Simulation summary

At the r2SCAN+rVV10 level, laitakarite (Bi4Se3) (300 K) (remark: metallic, and in good metals electrons carry most of the heat; the lattice part leaves out scattering by electrons, so may be too high) shows a κ_L along a of 2.0 W/(m·K), a κ_L,b of 2.0 W/(m·K) and a phonon thermal conductivity parallel to c of 0.58 W/(m·K).
At the r²SCAN level, BaIn2(P2O7)2 (space group C2/c, no. 15) (300 K) shows a lattice thermal conductivity of 1.2 W/(m·K), an isotopically pure lattice thermal conductivity of 1.2 W/(m·K), a lattice contribution to the thermal conductivity with 100 nm grains of 1.1 W/(m·K), a lattice thermal diffusivity (D_lat) of 0.61 mm²/s, an isochoric volumetric heat capacity of 2.03 MJ/(m³ K) and a heat-capacity-weighted anharmonic linewidth (% of frequency) of 3.4.
According to r²SCAN, SrBiO2I (space group Cmcm) (at 600 K) has a κ_L along a of 1.7 W/(m·K), a κ_L,b of 0.54 W/(m·K) and a phonon thermal conductivity parallel to c of 2.5 W/(m·K).
At the r²SCAN level, zinc indium aluminum sulfide (ZnInAlS4) (space group I-4, no. 82) (300 K) shows a lattice thermal conductivity of 10 W/(m·K), an isotopically pure lattice thermal conductivity of 10 W/(m·K), a lattice contribution to the thermal conductivity with 100 nm grains of 4.2 W/(m·K), a lattice thermal diffusivity (D_lat) of 6.3 mm²/s, an isochoric volumetric heat capacity of 1.61 MJ/(m³ K) and a heat-capacity-weighted anharmonic linewidth (% of frequency) of 1.3.
At the r²SCAN level, intermetallic Zr2RuPdBi2 (space group I-42d, no. 122) (300 K) shows a κ_L along a of 8.3 W/(m·K), a κ_L,b of 8.3 W/(m·K) and a phonon thermal conductivity parallel to c of 8.3 W/(m·K).
At the r²SCAN level, Ca2Al2O5 (space group Ima2) (at 300 K) shows a lattice thermal conductivity of 5.5 W/(m·K), an isotopically pure lattice thermal conductivity of 5.5 W/(m·K), a lattice contribution to the thermal conductivity with 100 nm grains of 4.0 W/(m·K), a lattice thermal diffusivity (D_lat) of 2.1 mm²/s, an isochoric volumetric heat capacity of 2.67 MJ/(m³ K) and a heat-capacity-weighted anharmonic linewidth (% of frequency) of 3.3.
Experimentally, Y2O3 (Ia-3) has a thermal conductivity of 13.5 W/(m K) (approximate value) and a thermal conductivity of 13.6 W/(m K) (295 K). According to r²SCAN, Gd2S3-type yttrium sesquioxide (300 K) has a κ_L along a of 3.5 W/(m·K), a κ_L,b of 5.3 W/(m·K) and a phonon thermal conductivity parallel to c of 1.8 W/(m·K).
According to r²SCAN, CaBiO(PO4) (space group P-1, no. 2) (600 K) has a lattice thermal conductivity of 1.6 W/(m·K), an isotopically pure lattice thermal conductivity of 1.6 W/(m·K), a lattice contribution to the thermal conductivity with 100 nm grains of 1.4 W/(m·K), a lattice thermal diffusivity (D_lat) of 0.60 mm²/s, an isochoric volumetric heat capacity of 2.65 MJ/(m³ K) and a heat-capacity-weighted anharmonic linewidth (% of frequency) of 6.6.
According to r²SCAN, pyrite-type palladium dinitride (600 K) has a lattice thermal conductivity of 6.5 W/(m·K), an isotopically pure lattice thermal conductivity of 6.6 W/(m·K), a lattice contribution to the thermal conductivity with 100 nm grains of 5.2 W/(m·K), a lattice thermal diffusivity (D_lat) of 1.9 mm²/s, an isochoric volumetric heat capacity of 3.48 MJ/(m³ K) and a heat-capacity-weighted anharmonic linewidth (% of frequency) of 4.2.
According to r2SCAN+U, manganese scandium oxide (MnScO3) (space group P21/c, no. 14) (300 K) has a κ_L along a of 3.0 W/(m·K), a κ_L,b of 3.0 W/(m·K) and a phonon thermal conductivity parallel to c of 2.8 W/(m·K).
At the r²SCAN level, Li2CdSiO4 (space group Pmn21, no. 31) (600 K) shows a lattice thermal conductivity of 3.2 W/(m·K), an isotopically pure lattice thermal conductivity of 3.2 W/(m·K), a lattice contribution to the thermal conductivity with 100 nm grains of 2.5 W/(m·K), a lattice thermal diffusivity (D_lat) of 0.93 mm²/s, an isochoric volumetric heat capacity of 3.40 MJ/(m³ K) and a heat-capacity-weighted anharmonic linewidth (% of frequency) of 4.4.
According to r²SCAN, magnesium beryllium tin phosphide (MgBeSn2P4) (space group I-4, no. 82) (600 K) has a κ_L along a of 9.3 W/(m·K), a κ_L,b of 9.3 W/(m·K) and a phonon thermal conductivity parallel to c of 8.9 W/(m·K).
At the r²SCAN level, Sc2GeO5 (space group C2/c, no. 15) (300 K) shows a κ_L along a of 9.8 W/(m·K), a κ_L,b of 9.4 W/(m·K) and a phonon thermal conductivity parallel to c of 9.6 W/(m·K).
At the r2SCAN+rVV10 level, calcium tin telluride (Ca3SnTe4) (space group P4/mmm, no. 123) (300 K) shows a lattice thermal conductivity of 3.7 W/(m·K), an isotopically pure lattice thermal conductivity of 3.8 W/(m·K), a lattice contribution to the thermal conductivity with 100 nm grains of 2.9 W/(m·K), a lattice thermal diffusivity (D_lat) of 3.0 mm²/s, an isochoric volumetric heat capacity of 1.26 MJ/(m³ K) and a heat-capacity-weighted anharmonic linewidth (% of frequency) of 2.2.
According to r2SCAN+rVV10, WMoTe2Se2 (space group P-6m2, no. 187) (300 K) has a κ_L along a of 33 W/(m·K), a κ_L,b of 33 W/(m·K) and a phonon thermal conductivity parallel to c of 1.7 W/(m·K).
According to r²SCAN, NaYS2 (sodium yttrium sulfide) (space group R-3m, no. 166) (300 K) has a κ_L along a of 5.9 W/(m·K), a κ_L,b of 5.9 W/(m·K) and a phonon thermal conductivity parallel to c of 2.4 W/(m·K).
According to r2SCAN+rVV10, magnesium indium sulfide (Mg3In2S6) (space group R3, no. 146) (300 K) has a lattice thermal conductivity of 4.0 W/(m·K), an isotopically pure lattice thermal conductivity of 4.0 W/(m·K), a lattice contribution to the thermal conductivity with 100 nm grains of 2.3 W/(m·K), a lattice thermal diffusivity (D_lat) of 2.7 mm²/s, an isochoric volumetric heat capacity of 1.51 MJ/(m³ K) and a heat-capacity-weighted anharmonic linewidth (% of frequency) of 1.4.
According to r²SCAN, chalcopyrite magnesium silicon nitride (600 K) has a lattice thermal conductivity of 28 W/(m·K), an isotopically pure lattice thermal conductivity of 28 W/(m·K), a lattice contribution to the thermal conductivity with 100 nm grains of 18 W/(m·K), a lattice thermal diffusivity (D_lat) of 8.2 mm²/s, an isochoric volumetric heat capacity of 3.38 MJ/(m³ K) and a heat-capacity-weighted anharmonic linewidth (% of frequency) of 0.85.
According to r2SCAN+rVV10, Cs3Ho2Br9 (space group R-3c) (at 300 K) has a κ_L along a of 0.29 W/(m·K), a κ_L,b of 0.29 W/(m·K) and a phonon thermal conductivity parallel to c of 0.35 W/(m·K).
According to r²SCAN, Cu2In2SeS3 (space group C2, no. 5) (300 K) has a lattice thermal conductivity of 6.8 W/(m·K), an isotopically pure lattice thermal conductivity of 6.8 W/(m·K), a lattice contribution to the thermal conductivity with 100 nm grains of 2.7 W/(m·K), a lattice thermal diffusivity (D_lat) of 3.9 mm²/s, an isochoric volumetric heat capacity of 1.75 MJ/(m³ K) and a heat-capacity-weighted anharmonic linewidth (% of frequency) of 2.7.
At the r²SCAN level, lithium copper tungsten oxide (Li2CuW2O8) (space group P-1, no. 2) (600 K) shows a lattice thermal conductivity of 2.6 W/(m·K), an isotopically pure lattice thermal conductivity of 2.6 W/(m·K), a lattice contribution to the thermal conductivity with 100 nm grains of 2.2 W/(m·K), a lattice thermal diffusivity (D_lat) of 0.73 mm²/s, an isochoric volumetric heat capacity of 3.54 MJ/(m³ K) and a heat-capacity-weighted anharmonic linewidth (% of frequency) of 5.9.
At the r²SCAN level, lutetium copper oxide (LuCu2O4) (space group C2/c, no. 15) (600 K) shows a κ_L along a of 6.6 W/(m·K), a κ_L,b of 6.7 W/(m·K) and a phonon thermal conductivity parallel to c of 6.8 W/(m·K).
At the r²SCAN level, Sr2Ag(BO3)2 (space group C2/m, no. 12) (600 K) shows a κ_L along a of 0.81 W/(m·K), a κ_L,b of 1.8 W/(m·K) and a phonon thermal conductivity parallel to c of 1.6 W/(m·K).
At the r²SCAN level, hafnium germanide (Hf2Ge) (space group I4/mcm, no. 140) (600 K) (remark: metallic, and in good metals electrons carry most of the heat; by r2SCAN, their part is 31 W/(m K) at 300 K; the lattice part leaves out scattering by electrons, so may be too high) shows a κ_L along a of 8.9 W/(m·K), a κ_L,b of 8.9 W/(m·K) and a phonon thermal conductivity parallel to c of 12 W/(m·K).
At the r2SCAN+rVV10 level, CaMg2SbAs (space group P3m1, no. 156) (600 K) shows a κ_L along a of 2.3 W/(m·K), a κ_L,b of 2.3 W/(m·K) and a phonon thermal conductivity parallel to c of 2.0 W/(m·K).
According to r²SCAN, cadmium aluminum oxide (CdAl4O7) (space group C2/c, no. 15) (600 K) has a κ_L along a of 4.1 W/(m·K), a κ_L,b of 4.0 W/(m·K) and a phonon thermal conductivity parallel to c of 5.5 W/(m·K).
At the r²SCAN level, copper tantalum niobium sulfide (Cu6TaNbS8) (space group P-4m2, no. 115) (300 K) shows a lattice thermal conductivity of 4.0 W/(m·K), an isotopically pure lattice thermal conductivity of 4.1 W/(m·K), a lattice contribution to the thermal conductivity with 100 nm grains of 2.4 W/(m·K), a lattice thermal diffusivity (D_lat) of 2.2 mm²/s, an isochoric volumetric heat capacity of 1.81 MJ/(m³ K) and a heat-capacity-weighted anharmonic linewidth (% of frequency) of 2.3.
At the r²SCAN level, YSF (space group Pnma) (at 300 K) shows a lattice thermal conductivity of 4.4 W/(m·K), an isotopically pure lattice thermal conductivity of 4.4 W/(m·K), a lattice contribution to the thermal conductivity with 100 nm grains of 3.2 W/(m·K), a lattice thermal diffusivity (D_lat) of 2.4 mm²/s, an isochoric volumetric heat capacity of 1.81 MJ/(m³ K) and a heat-capacity-weighted anharmonic linewidth (% of frequency) of 3.2.
According to r2SCAN+U, SrMgNi(PO4)2 (space group P-1) (at 300 K) has a lattice thermal conductivity of 2.7 W/(m·K), an isotopically pure lattice thermal conductivity of 2.7 W/(m·K), a lattice contribution to the thermal conductivity with 100 nm grains of 2.1 W/(m·K), a lattice thermal diffusivity (D_lat) of 1.1 mm²/s, an isochoric volumetric heat capacity of 2.39 MJ/(m³ K) and a heat-capacity-weighted anharmonic linewidth (% of frequency) of 2.8.
According to r²SCAN, Hf2N2S (space group P-3m1) (at 600 K) has a κ_L along a of 7.7 W/(m·K), a κ_L,b of 7.7 W/(m·K) and a phonon thermal conductivity parallel to c of 4.0 W/(m·K).
According to r²SCAN, CuAu-ordered Ga2AsP (space group P-4m2, no. 115) (600 K) has a κ_L along a of 21 W/(m·K), a κ_L,b of 21 W/(m·K) and a phonon thermal conductivity parallel to c of 18 W/(m·K).
According to r²SCAN, RbLiHfS3 (space group Cmcm) (at 600 K) has a lattice thermal conductivity of 1.3 W/(m·K), an isotopically pure lattice thermal conductivity of 1.3 W/(m·K), a lattice contribution to the thermal conductivity with 100 nm grains of 1.1 W/(m·K), a lattice thermal diffusivity (D_lat) of 0.76 mm²/s, an isochoric volumetric heat capacity of 1.76 MJ/(m³ K) and a heat-capacity-weighted anharmonic linewidth (% of frequency) of 7.0.